crystal & symmetry & system & experimental value & functional & remark & calculated energy band gap [eV] \\
\hline
Hg$_{5}$S$_{2}$SeTe$_{2}$ & R3m, #160 & - & - & PBE0 & - & 0.00 \\
KZrCl3 & P63/mmc, no. 194 & - & - & r2SCAN & - & 0.00 \\
Al$_{2}$TeSe$_{4}$ & I4/m, #87 & - & - & HSE06 & - & 2.19 \\
In$_{4}$Te$_{2}$S & Pnnm, #58 & - & - & HSE06 & - & 0.33 \\
Hf$_{2}$VIn & P4/mmm, #123 & - & - & LDA & - & 0.00 \\
SrAg$_{2}$GeS$_{3}$Se & P2$_{1}$, #4 & - & - & B1WC & - & 1.28 \\
ordered Na$_{0.375}$Li$_{0.625}$Cl & R-3m, #166 & - & - & HSE06 & - & 7.14 \\
RaCd$_{2}$As$_{2}$ & P-3m1, #164 & - & - & HSE06 & - & 0.70 \\
Li$_{3}$FeH$_{7}$ & Cm, #8 & - & - & r2SCAN & - & 2.57 \\
BaPdGe$_{3}$ & Fmm2, #42 & - & - & HSE06 & - & 0.00 \\
triphosphorus pentanitride & Pna2$_{1}$, #33 & - & P3N5 (amorphous): optical gap 5.1 eV (film, approximate value) & HSE06 & - & 4.89 \\
B$_{6}$Sb & R-3m, #166 & - & - & r2SCAN & - & 2.27 \\
CaIn2SiO6 & Cc & - & - & HSE06 & - & 3.79 \\
ordered Mg$_{0.25}$Hg$_{0.75}$Se & C2/m, #12 & - & - & SCAN0 & - & 1.45 \\
Ba4TiRe2O12 & R-3m & - & - & HSE06 & - & 0.50 \\
HgInBr$_{4}$ & P-1, #2 & - & - & DD-r2SCANH & - & 4.07 \\
CsPbBiCl$_{6}$ & P312, #149 & - & - & PBEsol+D3(BJ) & - & 3.44 \\
MgO2 & Pa-3 & -1% biaxial strain in the (001) plane & MgO2 (Pa-3): optical gap 4.41 eV (nanostructure, UV-Vis absorption) & PBEsol+D3(BJ) & - & 4.03 \\
HgInAsSe & R3m, #160 & - & - & LDA & - & 0.00 \\
Li$_{2}$PuSe$_{3}$ & C2/m, #12 & - & - & r2SCAN & - & 0.46 \\
Li$_{2}$GeSe$_{3}$ & Cm, #8 & - & - & HSE06 & - & 0.74 \\
MgS$_{2}$ & R-3m, #166 & - & - & LDA & - & 0.70 \\
ZrRhP & F-43m, #216 & - & - & GW (G0W0 from PBEsol) & doubtful: the step to a band edge, which was taken from another method's bands, may not hold here & 1.66 \\
BaTiN2 (barium titanium nitride) & I-42d & at 20 GPa & - & HSE06 & - & 2.79 \\
La$_{4}$ReBr$_{5}$ & C2/m, #12 & - & - & r2SCAN+rVV10 & - & 0.00 \\
LiAgHgI$_{4}$ & I-4, #82 & - & - & HSE06 & - & 2.64 \\
Cs2SrPbCl6 & Fm-3m & on the lattice of Cs2SrCdCl6 & - & PBEsol+D3 & - & 4.07 \\
Ca$_{2}$NI & P6$_{3}$/mmc, #194 & (10-10)-plane biaxial strain: +2% & - & B3LYP & - & 3.77 \\
NaCrSnF$_{6}$ & P-31c, #163 & - & - & HSE06 & - & 4.41 \\
MnRu$_{3}$Sn$_{8}$ & P422, #89 & - & - & PBEsol+DMFT & - & 0.00 \\
platinum diantimonide & Pnnm, #58 & - & PtSb2 (Pa-3): band gap 0.11 eV (single crystal, thermal gap, from intrinsic region 120-300 K, resistivity vs temperature) & HSE06 & - & 0.00 \\
Co$_{4}$Ni & Immm, #71 & - & - & HSEsol & - & 0.00 \\